- AsCuGeS in #29, temperature: 300: r²SCAN κ$_{L}$ along the highest-κ direction at 300 K (r2SCAN, BTE) 9.23 W/(m·K), isotopically pure average lattice thermal conductivity at 300 K (r2SCAN, BTE) 8.98 W/(m·K), four-phonon scattering rate of heat-carrying phonons normalized to their total rate at 300 K (Boltzmann equation, r2SCAN functional) 10.8 %, phonon mean free path at which the normalized cumulative κ$_{L}$ reaches 0.5 (BTE with r2SCAN, T = 300 K) 141.5 nm, a-axis lattice thermal conductivity at 300 K (r2SCAN, phonon BTE) 9.06 W/(m·K), lattice contribution to the thermal conductivity along b at 300 K (Boltzmann transport, r2SCAN meta-GGA) 8.36 W/(m·K)
- 2H-MoTe2 in P63/mmc, temperature: 300: r2SCAN+rVV10 κ$_{L}$ along the highest-κ direction at 300 K (r2SCAN, BTE) 25.92 W/(m·K), isotopically pure average lattice thermal conductivity at 300 K (r2SCAN, BTE) 19.31 W/(m·K), four-phonon scattering rate of heat-carrying phonons normalized to their total rate at 300 K (Boltzmann equation, r2SCAN functional) 3.8 %, phonon mean free path at which the normalized cumulative κ$_{L}$ reaches 0.5 (BTE with r2SCAN, T = 300 K) 99.0 nm, a-axis lattice thermal conductivity at 300 K (r2SCAN, phonon BTE) 25.92 W/(m·K), lattice contribution to the thermal conductivity along b at 300 K (Boltzmann transport, r2SCAN meta-GGA) 25.92 W/(m·K); vs experiment: thermal conductivity = 19 W/(m K) (single crystal, in the basal plane, 300 K, beam-offset TDTR)
- PbFCl-type strontium fluoride chloride: r²SCAN κ$_{L}$ along the highest-κ direction at 300 K (r2SCAN, BTE) 3.87 W/(m·K)